Simulation summary

Calculations on molybdenum mononitride in #62 with r2SCAN yield a shear modulus of 223 GPa, a Young's modulus of 551 GPa, a Poisson ratio of 0.24, a density of 9.08 g/cm³, a hydrostatic bulk modulus of 345 GPa and a universal anisotropy index of 0.26. In experiments on MoN (P63mc), the shear modulus is 190 GPa (ultrasonic sound velocities). In experiments on MoN (phase not stated), the density is 9180 kg/m³. In experiments on MoN (δ, hexagonal), the bulk modulus is 345 GPa.
Calculations on CB electrons in elpasolite InKRb₂F₆ with r2SCAN + SOC yield a Seebeck coefficient at 900 K (doping 1e+18 per cm³) of -561 μV/K, a Seebeck coefficient at 900 K (doping 1e+19 per cm³) of -364 μV/K and a Seebeck coefficient at 900 K (doping 1e+20 per cm³) of -178 μV/K.